Computed values

Q: What does r2SCAN+rVV10 give for SnPbTe2 (space group P4/mmm, #123)?
A: The volume is 33.0 Å³ per atom.

Task: estimate the CHGNet 0.3.0 (machine-learned potential) result for white tin (Sn).
Answer: volume 30.1 Å³ per atom
When it is measured, the volume is 27.06 Å³/atom (298 K, diffraction).

Task: estimate the r2SCAN result for La3SmAl2 (space group Pmc21).
Answer: volume 30.2 Å³ per atom

Task: estimate the WC result for CdI2-type PdTe2 (+1.6% isotropic strain within the (0001) plane).
Answer: volume 24.8 Å³ per atom
Measurements on unstrained PdTe2 (P-3m1) find a volume of 23.90 Å³/atom (113 K, diffraction).

Q: What does PBE give for BiCdO2Cl (space group P2_1/m, #11)?
A: The volume is 20.8 Å³ per atom.
When BiCdO2Cl (P21/m) is measured, the volume is 18.65 Å³/atom (293 K, diffraction).

Task: estimate the r2SCAN result for tetragonal Pt2Si.
Answer: volume 15.4 Å³ per atom
Experiment gives it a volume of 15.49 Å³/atom (diffraction).

Q: What does r2SCAN+rVV10 give for GaIr3Se5 (space group Pmn2_1, #31)?
A: The volume is 18.6 Å³ per atom.

Q: What does r2SCAN give for Mn3CuAu (space group P4/nmm, #129)?
A: The volume is 14.6 Å³ per atom.